Simulation summary

## tetragonal V₂PtSi₂ (P4/mbm)
r2SCAN results
energy above the convex hull: 58 meV per atom
cohesive energy of the solid: 5.51 eV/atom
density of states at the Fermi energy: 0.15 per eV per atom
γ_bare: 1.75 mJ/(mol K²)
mass density: 8.32 g/cc
E_form (SOC): -0.630 eV/atom

## rhombohedral Pd₂Cu₂Sb (R3̄m)
r2SCAN results
energy above the convex hull: 88 meV per atom
cohesive energy of the solid: 3.89 eV/atom
density of states at the Fermi energy: 0.34 per eV per atom
γ_bare: 4.05 mJ/(mol K²)
mass density: 10.23 g/cc
E_form (SOC): -0.174 eV/atom

## Sm-type Gd
r2SCAN results
energy above the convex hull: 21 meV per atom
cohesive energy of the solid: 4.00 eV/atom
density of states at the Fermi energy: 0.75 per eV per atom
γ_bare: 1.77 mJ/(mol K²)
mass density: 7.61 g/cc
experiment: Gd (P63/mmc): cohesive energy 4.12 eV per atom (heat of atomization); Gd (hexagonal, P63/mmc): density 7.87 g/cm³ (293 K); Gd (α, P63/mmc): Sommerfeld coefficient 4.48 mJ/(mol K²)

## orthorhombic LaAuZn₂Al (Imm2)
r2SCAN results
energy above the convex hull: 28 meV per atom
cohesive energy of the solid: 3.36 eV/atom
density of states at the Fermi energy: 0.52 per eV per atom
γ_bare: 6.15 mJ/(mol K²)
mass density: 8.09 g/cc
E_form (SOC): -0.597 eV/atom

## orthorhombic Sc₄GeBr₆ (Pbam)
r²SCAN+rVV10 results
energy above the convex hull: 0.0 meV per atom
cohesive energy of the solid: 4.39 eV/atom
density of states at the Fermi energy: 0.40 per eV per atom
γ_bare: 10.4 mJ/(mol K²)
mass density: 3.86 g/cc

## trigonal Cs₃Mn₂InCl₉ (P3̄m1)
r²SCAN+U+rVV10 results
energy above the convex hull: 46 meV per atom
density of states at the Fermi energy: 0.13 per eV per atom
γ_bare: 4.7 mJ/(mol K²)
mass density: 3.75 g/cc

## monoclinic Ba₂Ir₂Al₃ (C2/m)
r2SCAN results
energy above the convex hull: 66 meV per atom
cohesive energy of the solid: 4.78 eV/atom
density of states at the Fermi energy: 0.46 per eV per atom
γ_bare: 7.63 mJ/(mol K²)
mass density: 7.50 g/cc
E_form (SOC): -0.610 eV/atom

## orthorhombic Ca₃Ni₂Ge₂ (Pbcm)
r2SCAN results
energy above the convex hull: 2 meV per atom
cohesive energy of the solid: 3.90 eV/atom
density of states at the Fermi energy: 0.36 per eV per atom
γ_bare: 5.95 mJ/(mol K²)
mass density: 4.46 g/cc

## rhombohedral HfTiCN (R3m)
r2SCAN results
energy above the convex hull: 53 meV per atom
cohesive energy of the solid: 7.35 eV/atom
density of states at the Fermi energy: 0.30 per eV per atom
γ_bare: 2.84 mJ/(mol K²)
mass density: 9.55 g/cc
E_form (SOC): -1.488 eV/atom

## orthorhombic LaScCu₃ (Cmcm)
r2SCAN results
energy above the convex hull: 49 meV per atom
cohesive energy of the solid: 4.10 eV/atom
density of states at the Fermi energy: 0.82 per eV per atom
γ_bare: 9.60 mJ/(mol K²)
mass density: 6.42 g/cc

## hexagonal LaCo₃Cu₂ (P6/mmm)
r2SCAN results
energy above the convex hull: 58 meV per atom
cohesive energy of the solid: 4.36 eV/atom
density of states at the Fermi energy: 0.35 per eV per atom
γ_bare: 4.92 mJ/(mol K²)
mass density: 8.21 g/cc

## cubic Hf₂FeIr (Fm3̄m)
r2SCAN results
energy above the convex hull: 16 meV per atom
cohesive energy of the solid: 6.78 eV/atom
density of states at the Fermi energy: 0.36 per eV per atom
γ_bare: 3.36 mJ/(mol K²)
mass density: 15.04 g/cc
E_form (SOC): -0.663 eV/atom

## Mg2Rh3Sb (P-3m1)
r2SCAN results
energy above the convex hull: 0.0 meV per atom
cohesive energy of the solid: 4.35 eV/atom
density of states at the Fermi energy: 0.35 per eV per atom
γ_bare: 4.92 mJ/(mol K²)
mass density: 8.70 g/cc
E_form (SOC): -0.631 eV/atom

## tetragonal V₂Ni₉Ge (P4/mmm)
r2SCAN results
energy above the convex hull: 30 meV per atom
cohesive energy of the solid: 4.79 eV/atom
density of states at the Fermi energy: 0.79 per eV per atom
γ_bare: 22.4 mJ/(mol K²)
mass density: 8.87 g/cc

## orthorhombic CaAu₄Zn (Cmcm)
r2SCAN results
energy above the convex hull: 73 meV per atom
cohesive energy of the solid: 3.32 eV/atom
density of states at the Fermi energy: 0.35 per eV per atom
γ_bare: 4.92 mJ/(mol K²)
mass density: 12.79 g/cc
E_form (SOC): -0.443 eV/atom

## monoclinic NaAgCl₅ (C2/c)
r²SCAN+rVV10 results
energy above the convex hull: 83 meV per atom
cohesive energy of the solid: 2.39 eV/atom
density of states at the Fermi energy: 0.10 per eV per atom
γ_bare: 1.61 mJ/(mol K²)
mass density: 2.52 g/cc

## hexagonal LaPdSi (P6₃/mmc)
r2SCAN results
energy above the convex hull: 23 meV per atom
cohesive energy of the solid: 5.20 eV/atom
density of states at the Fermi energy: 0.76 per eV per atom
γ_bare: 5.37 mJ/(mol K²)
mass density: 6.71 g/cc

## cubic Ru₂ZnGe (Fm3̄m)
r2SCAN results
energy above the convex hull: 45 meV per atom
cohesive energy of the solid: 4.63 eV/atom
density of states at the Fermi energy: 0.85 per eV per atom
γ_bare: 8.04 mJ/(mol K²)
mass density: 10.59 g/cc

## TiPdZn (P-3m1)
r2SCAN results
energy above the convex hull: 30 meV per atom
cohesive energy of the solid: 3.91 eV/atom
density of states at the Fermi energy: 0.35 per eV per atom
γ_bare: 2.49 mJ/(mol K²)
mass density: 8.07 g/cc

## CaPd4Ga8 (I4/mmm)
r2SCAN results
energy above the convex hull: 51 meV per atom
cohesive energy of the solid: 3.69 eV/atom
density of states at the Fermi energy: 0.31 per eV per atom
γ_bare: 9.5 mJ/(mol K²)
mass density: 8.01 g/cc

## Sc4Sb2AsSe (P2/m)
r2SCAN results
energy above the convex hull: 27 meV per atom
cohesive energy of the solid: 4.74 eV/atom
density of states at the Fermi energy: 0.28 per eV per atom
γ_bare: 5.28 mJ/(mol K²)
mass density: 5.24 g/cc
E_form (SOC): -1.418 eV/atom

## YbFe2Al10 (Cmcm)
r2SCAN results
energy above the convex hull: 0.0 meV per atom
cohesive energy of the solid: 3.92 eV/atom
density of states at the Fermi energy: 0.38 per eV per atom
γ_bare: 11.7 mJ/(mol K²)
mass density: 4.62 g/cc
E_form (SOC): -0.284 eV/atom
experiment: Sommerfeld coefficient 35 mJ/(mol K²) (roughly, at a low temperature, from the heat capacity, on a single crystal)

## tetragonal CaFeIrSi₂ (I4̄m2)
r2SCAN results
energy above the convex hull: 23 meV per atom
cohesive energy of the solid: 5.32 eV/atom
density of states at the Fermi energy: 0.38 per eV per atom
γ_bare: 4.50 mJ/(mol K²)
mass density: 7.04 g/cc
E_form (SOC): -0.674 eV/atom

## Tl4Sn5Sb8Se24 (C2/m)
r²SCAN+rVV10 results
energy above the convex hull: 2 meV per atom
cohesive energy of the solid: 3.16 eV/atom
density of states at the Fermi energy: 0.09 per eV per atom
γ_bare: 8.2 mJ/(mol K²)
mass density: 6.31 g/cc
E_form (SOC): -0.362 eV/atom